Simulation summary

ZrO₂–Pb₃Sn interface by DFT (r2SCAN) (remark: a learned potential made the glass) -> vacuum WF of the gate electrode with the dielectric removed 3.945 eV, unrelaxed work of adhesion 0.296 J m⁻²
LaGeO3Cl [C2/m] by r2SCAN + SOC -> spin splitting of the valence band 0.00 meV, linear-in-k valence-band spin-splitting parameter 0.00 eV Å, conduction-band spin splitting 0.00 meV, spin-splitting strength α in the conduction band 0.00 eV Å
MgGa2SnN4 [Amm2] by hybrid DFT (HSE06) -> median of the optical transition energies 8.179 eV, energy per atom referenced to the I4̄2m atomic arrangement 65.86 meV atom⁻¹
Nb₂GaSi [P6₃/mmc] by DFT-PBEsol -> near-Fermi-level density of states (DOS, window half-width ≈ 0.2 eV) 0.609 states/eV per atom
Mn₂N [Pnnm], (001) in-plane biaxial strain of -1% by DFT (r2SCAN) -> average volume per atom 9.9 Å³ per atom
Dy₃CrO₆ [R3̄] by DFT (r2SCAN) -> mass density 7.89 g/cm³, energy relative to competing phases 33 meV atom⁻¹
MgHf2Ti [P4/mmm] by DFT (r2SCAN) -> calculated SOC-corrected band gap 0.00 eV
MnPd₂Au [P4/mmm] by DFT (r2SCAN) -> volume scaling exponent of the magnetic moment 0.16, bulk modulus B 156 GPa
melt-quenched amorphous Si₁₇.₄P₉Ti₃.₅B₂.₃O₆₇.₈ by DFT (r2SCAN) (remark: a learned potential made the glass) -> static relative permittivity εr 4.53
Fe₆OF₁₁ [P1] by r2SCAN+U -> hull distance 22 meV atom⁻¹, mass density 4.30 g/cm³
CaWON2 [Pna21] by rev-vdW-DF2 -> mass density 7.35 g/cm³
IrCu₁₁ [C2/m] by DFT-PBEsol -> near-Fermi-level density of states (DOS, window half-width ≈ 0.4 eV) 0.395 states/eV per atom, Voigt–Reuss–Hill shear modulus 60.22 GPa, polycrystalline Young's modulus (Hill) 162.8 GPa, VRH Poisson's ratio 0.351, aggregate compressional wave velocity VP 4.973 km s⁻¹, speed of sound (shear waves, polycrystal) 2.381 km s⁻¹
Cs₂RbTbCl₆ [P2₁/c] by r2SCAN+rVV10 -> E(VB) − E(VB−1) 0.00 eV
ZrAuGa₂ [P4/mmm], lithium substitutional on gallium, 1/16 substitution by DFT (r2SCAN) -> lattice constant a 4.184 angstrom, c-axis lattice parameter 3.984 angstrom, average bond length at the dopant site (12 nearest neighbors) 2.874 angstrom, per-atom volume change ΔV/V0 -0.147 %
AgMg2InTe4 [I-42m] by r2SCAN + SOC -> intrinsic carrier concentration at 900 K 4.7e+15 cm⁻³
DyReB₄ [Pbam] by DFT (r2SCAN) -> CIELAB lightness L* 72, CIELAB red-green coordinate a* -1, CIELAB b* (+ yellow, − blue) 2, chroma (C*ab) 2
AgMnCrS4 [Imma] by DFT (r2SCAN) -> net magnetic moment μ 0.86 μB/atom
SrRhIrB2 [I-4m2] by DFT (r2SCAN) -> number of electrons in occupied 4d states per Rh atom 8.2, occupied Rh 4d band centre relative to EF -3.63 eV, number of electrons in occupied 5d states per Ir atom 7.9, occupied Ir 5d band centre relative to EF -3.95 eV, number of electrons in occupied 2p states per B atom 2.5, occupied B 2p band centre relative to EF -4.03 eV
CsLaTiS₄ [P2₁/m] by r2SCAN+rVV10 -> dNN(Ti–S) 2.23 angstrom, dNN(La–S) 2.91 angstrom, dNN(Cs–S) 3.48 angstrom
TaNb₃W₂Mo₆ [Immm], P = 3 GPa by DFT (r2SCAN) -> lattice constant a 4.530 angstrom, lattice parameter b 8.962 angstrom, c-axis lattice parameter 9.574 angstrom, mass density 11.99 g/cm³, average nearest-neighbor distance 2.738 angstrom, min. Nb–1NN distance 2.735 angstrom
Sr₂ZnN₂ [I4/mmm], zinc-on-nitrogen antisite defect, optimal growth conditions for forming the defect by r2SCAN with HSE06 band edges -> formation energy (charge +1, Fermi level at VBM) 1.20 eV, formation energy (charge 0, Fermi level at VBM) 2.50 eV, formation energy (charge -1, Fermi level at VBM) 4.06 eV, formation energy (charge -2, Fermi level at VBM) 6.29 eV
SrFe12O19 [P63/mmc] by r2SCANh -> calculated bandgap energy 2.16 eV [observed: smallest direct gap 1.7 eV]
bandylite (Cu[B(OH)₄]Cl) by DFT (r2SCAN) -> B0 46 GPa
Sr2Pt2Sn [C2/c], neutral Sr vacancy by DFT (r2SCAN) -> net moment change per monovacancy (ΔM_vac) 0.00 Bohr magnetons
Co₂Te₃ [C2/m] by r2SCAN+rVV10 -> net magnetic moment μ 0.00 μB/atom
CrBe₁₂ [I4/mmm] by DFT (r2SCAN) -> F_vib(50 K) 93 meV atom⁻¹, F_vib(100 K) 93 meV atom⁻¹, F_vib(200 K) 90 meV atom⁻¹, F_vib(298 K) 82 meV atom⁻¹, F_vib(600 K) 28 meV atom⁻¹, F_vib(1000 K) -97 meV atom⁻¹
CaMgPt₂Si₂ [P3̄m1] by DFT (r2SCAN) -> CIELAB lightness L* 84, CIELAB red-green coordinate a* -3, CIELAB b* (+ yellow, − blue) 24, chroma (C*ab) 24
SrSbAs [Pm] by r2SCAN+rVV10 -> enthalpy of formation -0.85 eV/atom
CoTi₂S₄ [C2/m], double counting: following, bands: r2scan, kelvin: 600 by r2SCAN+DMFT at 600 K -> share of the density of states projected onto magnetic ions at the poorer gap edge in dynamical mean-field theory (0 if there is no gap or a wide band sets it) 0.00 %
TiNbCo₅Pt [Pmm2] by hybrid DFT (HSE06) -> average volume per atom 11.9 Å³ per atom
BaY₂F₈ [P4/mmm] by r2SCAN shifted to the HSE06 gap -> absorption threshold for vertical transitions at α = 1 μm⁻¹ 9.10 eV, calculated blueshift of the absorption onset from the bandgap 0.66 eV, absorption threshold for vertical transitions at α = 10 μm⁻¹ 10.13 eV, direct absorption coefficient at 589 nm 0.00 per μm, ideal solar conversion efficiency of a 0.5 micron thick PV cell without phonon-assisted absorption 0.0 %
C₃₆H₃₂O₄ [P1̄], P = 1 GPa by r2SCAN+D3(BJ) -> average volume per atom 8.5 Å³ per atom [observed: C36H32O4 (P-1) at ambient pressure: volume 9.75 Å³/atom (293 K, diffraction)]